Computed values

K3AgZn2F9 (space group P-3m1, no. 164)
functional: DFT-r2SCAN
energy above hull: 24 meV/atom
cohesive energy: 3.63 eV/atom
states at Fermi level: 0.16 per eV per atom
unenhanced Sommerfeld coefficient: 5.9 mJ/(mol K²)
density: 4.11 g/cm³

Fe3Co (space group Cmmm)
functional: DFT-r2SCAN
energy above hull: 51 meV/atom
cohesive energy: 4.76 eV/atom
states at Fermi level: 0.42 per eV per atom
unenhanced Sommerfeld coefficient: 3.96 mJ/(mol K²)
density: 8.18 g/cm³

Li7Sn2 (space group Cmmm, no. 65)
functional: DFT-r2SCAN
energy above hull: 3 meV/atom
cohesive energy: 2.36 eV/atom
states at Fermi level: 0.14 per eV per atom
unenhanced Sommerfeld coefficient: 2.97 mJ/(mol K²)
density: 2.98 g/cm³
formation energy with spin-orbit coupling: -0.411 eV/atom
expt.: density = 2.96 g/cm³ (orthorhombic, from lattice constants), formation enthalpy = -360.9 kJ/mol (powder, calorimetry)

Y8CN3 (space group R-3m, no. 166)
functional: r2SCAN+rVV10
energy above hull: 52 meV/atom
cohesive energy: 5.81 eV/atom
states at Fermi level: 0.51 per eV per atom
unenhanced Sommerfeld coefficient: 14.5 mJ/(mol K²)
density: 4.95 g/cm³

Tl3Th2PuTe6 (space group C2/m, no. 12)
functional: r2SCAN+rVV10
energy above hull: 64 meV/atom
cohesive energy: 4.22 eV/atom
states at Fermi level: 0.43 per eV per atom
unenhanced Sommerfeld coefficient: 12.1 mJ/(mol K²)
density: 8.13 g/cm³
formation energy with spin-orbit coupling: -0.964 eV/atom

Tl2AgTeO6 (space group R3, no. 146)
functional: DFT-r2SCAN
energy above hull: 74 meV/atom
cohesive energy: 3.41 eV/atom
states at Fermi level: 0.22 per eV per atom
unenhanced Sommerfeld coefficient: 5.1 mJ/(mol K²)
density: 8.45 g/cm³
formation energy with spin-orbit coupling: -0.748 eV/atom

Ti4VFe (space group C2/m, no. 12)
functional: DFT-r2SCAN
energy above hull: 77 meV/atom
cohesive energy: 4.68 eV/atom
states at Fermi level: 0.81 per eV per atom
unenhanced Sommerfeld coefficient: 11.52 mJ/(mol K²)
density: 5.41 g/cm³

La6NiIr2Pt (space group R3)
functional: DFT-r2SCAN
energy above hull: 55 meV/atom
cohesive energy: 5.48 eV/atom
states at Fermi level: 0.71 per eV per atom
unenhanced Sommerfeld coefficient: 16.8 mJ/(mol K²)
density: 8.16 g/cm³
formation energy with spin-orbit coupling: -0.637 eV/atom

Y2RhIn (space group P4/mmm, no. 123)
functional: DFT-r2SCAN
energy above hull: 44 meV/atom
cohesive energy: 4.76 eV/atom
states at Fermi level: 0.55 per eV per atom
unenhanced Sommerfeld coefficient: 5.16 mJ/(mol K²)
density: 7.03 g/cm³

Ca2NiPt3Sn4 (space group P-4m2)
functional: DFT-r2SCAN
energy above hull: 79 meV/atom
cohesive energy: 4.58 eV/atom
states at Fermi level: 0.44 per eV per atom
unenhanced Sommerfeld coefficient: 10.4 mJ/(mol K²)
density: 9.13 g/cm³
formation energy with spin-orbit coupling: -0.674 eV/atom

Nb4Cr5MnFe2 (space group Amm2, no. 38)
functional: DFT-r2SCAN
energy above hull: 140 meV/atom
cohesive energy: 4.53 eV/atom
states at Fermi level: 0.87 per eV per atom
unenhanced Sommerfeld coefficient: 24.7 mJ/(mol K²)
density: 7.93 g/cm³

KReCl6 (space group F-43m)
functional: r2SCAN+rVV10
energy above hull: 27 meV/atom
cohesive energy: 3.34 eV/atom
states at Fermi level: 0.60 per eV per atom
unenhanced Sommerfeld coefficient: 11.28 mJ/(mol K²)
density: 3.30 g/cm³
formation energy with spin-orbit coupling: -1.243 eV/atom

Hf4C2N (space group C2/m)
functional: DFT-r2SCAN
energy above hull: 96 meV/atom
cohesive energy: 7.64 eV/atom
states at Fermi level: 0.31 per eV per atom
unenhanced Sommerfeld coefficient: 5.11 mJ/(mol K²)
density: 12.86 g/cm³
formation energy with spin-orbit coupling: -1.143 eV/atom

Ti3V2Zn (space group P4/mmm, no. 123)
functional: DFT-r2SCAN
energy above hull: 0.0 meV/atom
cohesive energy: 4.27 eV/atom
states at Fermi level: 0.38 per eV per atom
unenhanced Sommerfeld coefficient: 5.34 mJ/(mol K²)
density: 5.41 g/cm³

ScHfZnAl (space group F-43m)
functional: DFT-r2SCAN
energy above hull: 107 meV/atom
cohesive energy: 4.20 eV/atom
states at Fermi level: 0.45 per eV per atom
unenhanced Sommerfeld coefficient: 4.24 mJ/(mol K²)
density: 7.13 g/cm³
formation energy with spin-orbit coupling: -0.332 eV/atom

CaMg6Ga6 (space group Immm, no. 71)
functional: DFT-r2SCAN
energy above hull: 83 meV/atom
cohesive energy: 2.44 eV/atom
states at Fermi level: 0.29 per eV per atom
unenhanced Sommerfeld coefficient: 8.7 mJ/(mol K²)
density: 3.88 g/cm³

Mg2Pd8As (space group P4/mmm, no. 123)
functional: DFT-r2SCAN
energy above hull: 8 meV/atom
cohesive energy: 4.05 eV/atom
states at Fermi level: 0.51 per eV per atom
unenhanced Sommerfeld coefficient: 13.1 mJ/(mol K²)
density: 9.45 g/cm³

TaNi4Pt (space group F-43m, no. 216)
functional: DFT-r2SCAN
energy above hull: 0.0 meV/atom
cohesive energy: 5.76 eV/atom
states at Fermi level: 0.54 per eV per atom
unenhanced Sommerfeld coefficient: 7.62 mJ/(mol K²)
density: 13.98 g/cm³
formation energy with spin-orbit coupling: -0.385 eV/atom

TlTi2Te4 (space group C2/m, no. 12)
functional: r2SCAN+rVV10
energy above hull: 21 meV/atom
cohesive energy: 3.89 eV/atom
states at Fermi level: 0.53 per eV per atom
unenhanced Sommerfeld coefficient: 8.82 mJ/(mol K²)
density: 6.17 g/cm³
formation energy with spin-orbit coupling: -0.700 eV/atom

TiV2Au (space group Ama2, no. 40)
functional: DFT-r2SCAN
energy above hull: 14 meV/atom
cohesive energy: 4.59 eV/atom
states at Fermi level: 0.84 per eV per atom
unenhanced Sommerfeld coefficient: 7.88 mJ/(mol K²)
density: 9.47 g/cm³
formation energy with spin-orbit coupling: -0.261 eV/atom

TiPd6Zn5 (space group P2/m, no. 10)
functional: DFT-r2SCAN
energy above hull: 15 meV/atom
cohesive energy: 3.65 eV/atom
states at Fermi level: 0.34 per eV per atom
unenhanced Sommerfeld coefficient: 9.5 mJ/(mol K²)
density: 9.89 g/cm³

ScHf3Zn4 (space group Pmmm, no. 47)
functional: DFT-r2SCAN
energy above hull: 23 meV/atom
cohesive energy: 3.89 eV/atom
states at Fermi level: 0.59 per eV per atom
unenhanced Sommerfeld coefficient: 11.12 mJ/(mol K²)
density: 9.82 g/cm³
formation energy with spin-orbit coupling: -0.267 eV/atom

Fe2Rh4Ir3 (space group C2/m)
functional: DFT-r2SCAN
energy above hull: 20 meV/atom
cohesive energy: 5.93 eV/atom
states at Fermi level: 0.81 per eV per atom
unenhanced Sommerfeld coefficient: 17.19 mJ/(mol K²)
density: 14.92 g/cm³
formation energy with spin-orbit coupling: -0.106 eV/atom

MnNi2Pt3 (space group Cmmm, no. 65)
functional: DFT-r2SCAN
energy above hull: 25 meV/atom
cohesive energy: 5.26 eV/atom
states at Fermi level: 0.71 per eV per atom
unenhanced Sommerfeld coefficient: 10.02 mJ/(mol K²)
density: 15.36 g/cm³
formation energy with spin-orbit coupling: -0.318 eV/atom